Calculated properties

At the GGA-PBEsol level, AuInPd$_{2}$Sn$_{2}$ in P$\bar{3}$m1 (remark: without LO-TO splitting) shows a highest zone-center phonon of 166 cm-1.
In experiments on unstrained NiSi (Pnma), the volume is 12.09 Å³/atom (diffraction). At the HSEsol level, B20 NiSi in P213 (+2.4% uniaxial strain along [111]) shows a volume of 11.0 Å³/atom.
According to r²SCAN, Ca2AuAl3 in P63/mmc has a permittivity at 633 nm (ε1) of -1.9 and a permittivity at 633 nm (ε2) of 19.
According to PET-MAD-S 1.6 (machine-learned potential), AgPd$_{2}$Zn in Fm$\bar{3}$m (started as I4/mmm) has a Poisson's ratio (Hill average) of 0.409.
According to r²SCAN, CsS$_{8}$Sc$_{5}$ in C2/m has a vibrational free energy (50 K) of 39 meV/atom, a vibrational free energy (100 K) of 37 meV/atom, a vibrational free energy (200 K) of 22 meV/atom, a vibrational free energy (298 K) of -3 meV/atom, a vibrational free energy (600 K) of -121 meV/atom and a vibrational free energy (1000 K) of -336 meV/atom.
At the r²SCAN level, an As dopant on a Se site (As$_{Se}$) in Cd$_{3}$MgSeTe$_{3}$ in Amm2 (1 in 4) shows a lattice constant a of 4.528 Å, a lattice constant b of 9.109 Å, a lattice constant c of 12.85 Å, a mean distance from the doped site to its 4 nearest neighbours of 2.613 Å and a change in volume per atom of -0.188 %.
According to r²SCAN+rVV10 with HSE06 band edges, the tetragonal PtS(100)/hexagonal LaSeF(0001) heterojunction has a valence offset (film less substrate) of 0.80 eV and a conduction offset (film less substrate) of -0.08 eV.
At the r²SCAN+rVV10 level, Ba$_{3}$KNpS$_{6}$ in R$\bar{3}$c shows a field gradient Vzz (K) of -2.94 ×10²¹ V/m², a field gradient's asymmetry (K) of 0.00, a quadrupole coupling size (K) of 4.28 MHz, a highest NQR line (K) of 2.14 MHz, a field gradient Vzz (Ba) of -7.50 ×10²¹ V/m² and a field gradient's asymmetry (Ba) of 0.26.
At the HSE06 + spin-orbit coupling level, electrons in the conduction band of IrLiSn$_{4}$ in I4/mcm shows a Seebeck coefficient at 900 K (doping 1e+18 per cm³) of -14 μV/K, a Seebeck coefficient at 900 K (doping 1e+19 per cm³) of -15 μV/K, a Seebeck coefficient at 900 K (doping 1e+20 per cm³) of -18 μV/K and a Seebeck coefficient at 900 K (doping 1e+21 per cm³) of -34 μV/K.
At the r²SCAN+rVV10 level, C$_{15}$H$_{10}$Cl$_{2}$O in P$\bar{1}$ shows an energy above hull of 218 meV/atom, a cohesive energy of 5.23 eV/atom and a density of 1.56 g/cm³.
According to HSE, TlPbUCl6 in P-31c has a calculated least direct gap of 2.79 eV.
At the r²SCAN level, Na2CuP in Cmcm (at 300 K) shows a lattice thermal conductivity within one 100 nm grain (a) of 2.3 W/(m K), a lattice thermal conductivity within one 100 nm grain (b) of 2.0 W/(m K) and a lattice thermal conductivity within one 100 nm grain (c) of 3.4 W/(m K).
According to r²SCAN+rVV10, Ag2MgP2S6 in C2/c has an isochoric specific heat at 298 K of 0.478 J/(g K).
At the r²SCAN shifted to the HSE06 gap level, Ba$_{3}$F$_{12}$Y$_{2}$ in P4/mbm shows a refractive index at long wavelengths of 1.54, an electronic permittivity of 2.36, a refractive index at 589 nm of 1.55, a birefringence at long wavelengths of 0.010, a birefringence at 589 nm of 0.010 and a Abbe number of 96.
At the r²SCAN shifted to the HSE06 gap level, F$_{6}$HgLiNa$_{2}$ in P1 shows a refractive index at 589 nm (at 55° from c) of 1.25, a refractive index at 589 nm (at 52° from b) of 1.91 and a refractive index at 589 nm (at 21° from a) of 2.03.
When BiFO (P4/nmm) is measured, the band gap is 3.4 eV and the optical gap is 3.67 eV (from a Tauc plot for an indirect gap, at an unstated temperature, by diffuse reflectance, on a powder). At the r²SCAN level, zavaritskite (BiFO) shows a calculated least direct gap of 3.77 eV and a calculated band gap with spin-orbit coupling of 3.30 eV.